Calculated properties

Crystal, Symmetry, System, Functional, Remark, Result, measured
Ba2ZnTeO6, Fm-3m, -, r²SCAN, -, ion-clamped dielectric constant 4.28; frequency of the lowest Γ-point optical mode 125 cm⁻¹; highest optical phonon frequency for q → 0 including the nonanalytic term 697 cm⁻¹; average frequency of the IR-active modes 178 cm⁻¹, -
ordered Hf0.5Ti0.5B2, No. 47, -, MS2, -, density of states within about 0.4 eV of the Fermi energy 0.119 states/eV per atom, -
Bi2TeO6, No. 64, -, r²SCAN, -, mass density 8.81 g/cc; E_coh 3.91 eV/atom, -
lithium calcium silicate, No. 121, -, an estimate of Ce³⁺'s light (PBEsol ΔSCF and a learned potential's force constants), -, predicted Stokes shift ΔS of the Ce³⁺ activator 0.19 eV; estimated bandwidth of each component of the Ce³⁺ emission doublet at 300 K 181 meV, -
ordered GaTe0.125Se0.875, No. 156, -, optB88-vdW, -, hole effective mass mh* harmonically averaged over directions 0.277 m0, -
rock salt lanthanum phosphide, -, -, DFT-LDA, -, Poisson's ratio (Voigt–Reuss–Hill average) 0.257; polycrystalline longitudinal sound velocity 5.200 km s⁻¹; transverse acoustic velocity vT in polycrystalline form 2.975 km s⁻¹; θD from elastic constants 331.4 K, -
Ba2CoRuO6, No. 186, -, r²SCAN, -, mass density 6.71 g/cc; decomposition energy (negative if stable) 17 meV per atom; E_coh 5.29 eV/atom, -
WSeTe, R3m, "sheet, 2 layers", B3LYP, doubtful, valence band maximum below the vacuum level 4.4 eV, -
rock-salt PbSe, Fm-3m, -2.4% biaxial strain in the (001) plane, GGA-PBEsol, -, lowest Γ-point phonon frequency excluding acoustic modes (imaginary reported as negative) 46.56 cm⁻¹, -
Na6SbBi, No. 187, +0.5% [1-100] uniaxial strain, HSE, -, computed smallest direct gap 0.460 eV, -
K3CuAu2As2, No. 12, -, r²SCAN, -, mass density 5.70 g/cc; decomposition energy (negative if stable) -10 meV per atom; E_coh 2.91 eV/atom, -
ordered Sn0.5Ge0.5Se2, No. 10, "2D slab, 1 ML", PBE+D3(BJ), -, energy of cleavage 0.4 J m-2, -
CsCl-type YTl, Pm-3m, -, r²SCAN, -, volume per atom 27 Å3/atom, volume 26.39 Å³/atom (diffraction)
Ge2SiC3, No. 8, -, GGA-PBE, -, density of states within about 0.2 eV of the Fermi energy 0.216 states/eV per atom, -
B3 aluminium phosphide, -, -, PBE+D3(BJ), -, G_Hill 47.01 GPa; modulus of elasticity (Hill average) 119.2 GPa; elastic stiffness c11 127.5 GPa; elastic stiffness c12 64.63 GPa; elastic stiffness c44 61.53 GPa, -
TlInBr2, No. 51, -, r²SCAN, -, hole effective mass in the heaviest direction 1.80 m0; energy separation between the highest and second-highest valence bands at the VBM k-point 0.72 eV; minimum CB to CB+1 separation ΔE_min around the CBM 0.68 eV; minimum splitting between the top two valence bands near the VBM 0.63 eV; energy separation between the CBM and the opposite-spin conduction band edge 0.00 eV; energy separation between the VBM and the opposite-spin valence band edge 0.00 eV, -
zinc blende cadmium telluride, No. 216, "biaxial ε∥ = -1%, (110) plane", GW (G0W0 from PBEsol), -, computed band gap Eg 1.3 eV, "unstrained CdTe (sphalerite, F-43m): band gap 1.5 eV (at Γ)"
PmAg5Zn, No. 131, -, r²SCAN, 4f moments left out, magnetization M 0.0 Bohr magnetons per atom, -
high quartz (silicon dioxide), -, -, GGA-PBEsol, -, computed smallest direct gap 5.718 eV, "SiO2 (P42/mnm): optical gap 8.75 eV (single crystal, 290 K, optical absorption threshold)"
Pb4Er4HgSe11, No. 12, -, r²SCAN, 4f moments left out, magnetization M 0.0 Bohr magnetons per atom, -
InAl2As2Sb, No. 119, -, GGA-PBEsol, -, formation energy from the elements -0.2 eV/atom, -
LaCeSb, No. 139, -, r²SCAN, -, mass density 6.99 g/cc; decomposition energy (negative if stable) -37 meV per atom; E_coh 4.55 eV/atom; density of states at the Fermi energy 0.77 per eV per atom, -
double perovskite Ca2ScSbO6, -, -, r²SCAN, -, ion-clamped dielectric constant 3.89; frequency of the lowest Γ-point optical mode 115 cm⁻¹; highest optical phonon frequency for q → 0 including the nonanalytic term 752 cm⁻¹; average frequency of the IR-active modes 211 cm⁻¹, -
FeSi-type PdAl, -, -, r²SCAN, -, density of states within about 0.2 eV of the Fermi energy 0.245 states/eV per atom, -
C4S6, No. 2, -, r2SCAN+D4, -, mass density 2.08 g/cc; decomposition energy (negative if stable) 272 meV per atom, -
wurtzite cadmium selenide, -, -, GGA-PBE, -, volume per atom 30 Å3/atom, volume 28.05 Å³/atom (diffraction)
rock salt titanium mononitride, -, P = 7.5 GPa, GGA-PBEsol, -, volume per atom 9 Å3/atom, TiN (Fm-3m) at ambient pressure: volume 9.51 Å³/atom (diffraction)
CuAu-I Ga0.5Al0.5As, -, -, GGA-PBEsol, -, lowest Γ-point phonon frequency excluding acoustic modes (imaginary reported as negative) 80.96 cm⁻¹, -
magnesium dichloride, No. 162, -, r²SCAN, -, formation energy from the elements -2.1 eV/atom, "MgCl2 (chloromagnesite, R-3m): formation enthalpy -153.28 kcal/mol"
La5Mn2Si2H10, No. 139, -, r²SCAN, -, mass density 5.31 g/cc; E_coh 3.79 eV/atom; density of states at the Fermi energy 0.114 per eV per atom, -
NbCu2Ir, No. 123, -, GGA-PBEsol, -, direction-averaged resistivity scaling figure of merit (ρ0λ) 6.967 10⁻¹⁶ Ω m²; basal-plane resistivity scaling figure of merit (ρ0λ) 5.618 10⁻¹⁶ Ω m²; ρλ product along [001] 13.40 10⁻¹⁶ Ω m²; Poisson's ratio (Voigt–Reuss–Hill average) 0.388; polycrystalline longitudinal sound velocity 4.798 km s⁻¹; transverse acoustic velocity vT in polycrystalline form 2.052 km s⁻¹, -
Ga2Al2N3As, No. 6, "neutral vacant nitrogen site (Vac_N) (site 1 of 3), 32 atoms/cell", GGA-PBEsol, -, mean outward relaxation of the nearest neighbours around the defect -0.099 Å; largest displacement of a host atom 1.350 Å, -